| crystal | space group | case | functional | remark | mean atomic volume [A^3/atom] | experiment |
|---|---|---|---|---|---|---|
| fcc Pt | - | - | r²SCAN | - | 15.3 | volume 15.08 Å³/atom (diffraction) |
| Ba2MnScO6 | Fm-3m | - | r2SCAN+U | - | 13.1 | - |
| ZnNiGaO4 | C2/c | - | r2SCAN+U | - | 10.1 | - |
| InAsSe | Pnma | - | r²SCAN | - | 28.3 | - |
| C2N2O6S2 | C2/c | pressure: 3 GPa | HSE06+D3(BJ) | - | 11.3 | - |
| Nb3Sn0.25Rh0.75 | Pm-3n | configurationally random alloy | r²SCAN | - | 17.4 | - |
| PrMgPt | P-62m | - | r²SCAN | - | 23.0 | volume 22.48 Å³/atom (diffraction) |
| Pt2CuAl | P4/mmm | - | OFR2 | - | 13.6 | - |
| CeRhIn5 | P4/mmm | - | r²SCAN | - | 23.6 | - |
| TiCrMo2C2N2 | P-3m1 | - | r²SCAN | - | 9.7 | - |
| La6FeCoSn2 | I4mm | -2% uniaxial strain parallel to [100] | SevenNet-l3i5 (machine-learned potential) | doubtful | 31.0 | - |
| In2Ga2AlN5 | Imm2 | - | r²SCAN | - | 12.7 | - |
| Ti10W3N15 | P6_3/mcm | treated as non-magnetic | r²SCAN | - | 10.0 | - |
| In3BN3P | P3m1 | +1% biaxial strain parallel to (11-20) | GGA-PBEsol | - | 14.8 | - |
| Li3Cu4CrO8 | C2/m | - | r2SCAN+U | - | 9.1 | - |
| inverse spinel Mg2SnO4 | Imma | - | r²SCAN | - | 11.5 | - |